{"compound": "Ir₂Ni", "space_group": "Cmmm, no. 65", "method": "DFT-PBEsol", "magnetic moment per atom [Bohr magnetons per atom]": 0.21}
{"compound": "Sc₂RuGe", "space_group": "F4̄3m, no. 216", "method": "hybrid DFT (HSE06)", "magnetic moment per atom [Bohr magnetons per atom]": 0.00}
{"compound": "SrCu2F8", "space_group": "I-4", "method": "DFT (r2SCAN)", "magnetic moment per atom [Bohr magnetons per atom]": 0.00}
{"compound": "AgMnScCl₆", "space_group": "P3̄1c, no. 163", "method": "r²SCAN+U", "magnetic moment per atom [Bohr magnetons per atom]": 0.00}
{"compound": "U₃VSb₅", "space_group": "P6₃/mcm, no. 193", "method": "DFT (r2SCAN)", "magnetic moment per atom [Bohr magnetons per atom]": 1.11}
{"compound": "GdZnSn", "space_group": "P6₃/mmc, no. 194", "method": "DFT (r2SCAN)", "magnetic moment per atom [Bohr magnetons per atom]": 0.00}
{"compound": "Sr₂CrVO₆", "space_group": "Fm3̄m, no. 225", "method": "r²SCAN+U", "magnetic moment per atom [Bohr magnetons per atom]": 0.00}
{"compound": "Ca₂Ag₅F₁₂", "space_group": "P1̄, no. 2", "method": "DFT (r2SCAN)", "magnetic moment per atom [Bohr magnetons per atom]": 0.05}
{"compound": "NiFe2Cl6", "space_group": "P21", "method": "r²SCAN+U+rVV10", "remark": "the magnetic order is undecided", "magnetic moment per atom [Bohr magnetons per atom]": 1.11}
{"compound": "Zr₄InN₂", "space_group": "Cmcm, no. 63", "method": "DFT (r2SCAN)", "magnetic moment per atom [Bohr magnetons per atom]": 0.00}
{"compound": "Mn₄GeS₈", "space_group": "F4̄3m, no. 216", "method": "DFT (r2SCAN)", "magnetic moment per atom [Bohr magnetons per atom]": 1.19}
{"compound": "MnCo₇", "space_group": "Fm3̄m, no. 225", "method": "DFT (LDA)", "magnetic moment per atom [Bohr magnetons per atom]": 1.30}
{"compound": "CoNi₃In₂", "space_group": "Cm, no. 8", "method": "DFT (r2SCAN)", "magnetic moment per atom [Bohr magnetons per atom]": 0.32}
{"compound": "Lu₃C₂Bi", "space_group": "P6₃/mmc, no. 194", "method": "DFT (r2SCAN)", "magnetic moment per atom [Bohr magnetons per atom]": 0.00}
{"compound": "FeCo₃Pd", "space_group": "P1, no. 1", "system": "Cm configuration", "method": "DFT (r2SCAN)", "magnetic moment per atom [Bohr magnetons per atom]": 1.78}
{"compound": "SnMn₃STe₃", "space_group": "P3m1, no. 156", "method": "WC", "magnetic moment per atom [Bohr magnetons per atom]": 1.87}
{"compound": "AuIn18Sb5S36", "space_group": "Pm", "method": "HSEsol", "magnetic moment per atom [Bohr magnetons per atom]": 0.00}
{"compound": "RhNiCu", "space_group": "P4mm, no. 99", "method": "AM05", "magnetic moment per atom [Bohr magnetons per atom]": 0.37}
{"compound": "VWMoMn", "space_group": "F4̄3m, no. 216", "method": "DFT (r2SCAN)", "magnetic moment per atom [Bohr magnetons per atom]": 0.13}
{"compound": "K₂PuZrTe₄", "space_group": "P2/m, no. 10", "method": "r²SCAN+rVV10", "magnetic moment per atom [Bohr magnetons per atom]": 0.00}
{"compound": "Mn₂Pd₆Ag", "space_group": "C2/m, no. 12", "method": "DFT (r2SCAN)", "magnetic moment per atom [Bohr magnetons per atom]": 0.00}
{"compound": "Cd₂CoNpO₆", "space_group": "P2₁/c, no. 14", "method": "r²SCAN+U", "magnetic moment per atom [Bohr magnetons per atom]": 0.40}
{"compound": "CeTiGe", "space_group": "P4/nmm, no. 129", "method": "DFT (r2SCAN)", "magnetic moment per atom [Bohr magnetons per atom]": 0.85}
{"compound": "Mn₄CuC₂As", "space_group": "P6̄m2, no. 187", "method": "DFT-PBEsol", "magnetic moment per atom [Bohr magnetons per atom]": 0.98}
{"compound": "HgGaSbTe", "space_group": "Pmn2₁, no. 31", "method": "DFT (r2SCAN)", "magnetic moment per atom [Bohr magnetons per atom]": 0.00}
{"compound": "HfSnO4", "space_group": "P2/c", "method": "r²SCANh", "magnetic moment per atom [Bohr magnetons per atom]": 0.00}
{"compound": "BiRuF₇", "space_group": "P2₁2₁2₁, no. 19", "method": "r²SCAN+rVV10", "remark": "the magnetic order is undecided", "magnetic moment per atom [Bohr magnetons per atom]": 0.00}
{"compound": "Sr₂NiO₂F₂", "space_group": "I4/mmm, no. 139", "method": "DFT (r2SCAN)", "magnetic moment per atom [Bohr magnetons per atom]": 0.16}
{"compound": "UMnAsN", "space_group": "P4/nmm, no. 129", "method": "DFT (r2SCAN)", "magnetic moment per atom [Bohr magnetons per atom]": 0.00}
{"compound": "La8Co2C", "space_group": "C2/m", "method": "DFT (r2SCAN)", "magnetic moment per atom [Bohr magnetons per atom]": 0.06}
{"compound": "HfZr2Co3", "space_group": "P-3m1", "system": "(10-10) surface, 11.5 Å film", "method": "HISS", "remark": "doubtful", "magnetic moment per atom [Bohr magnetons per atom]": 0.44}
{"compound": "C15 YFe₂", "space_group": "Fd3̄m, no. 227", "measured": "saturation moment per atom = 1 μB (10 K, saturation magnetisation)", "method": "DFT (r2SCAN)", "magnetic moment per atom [Bohr magnetons per atom]": 1.23}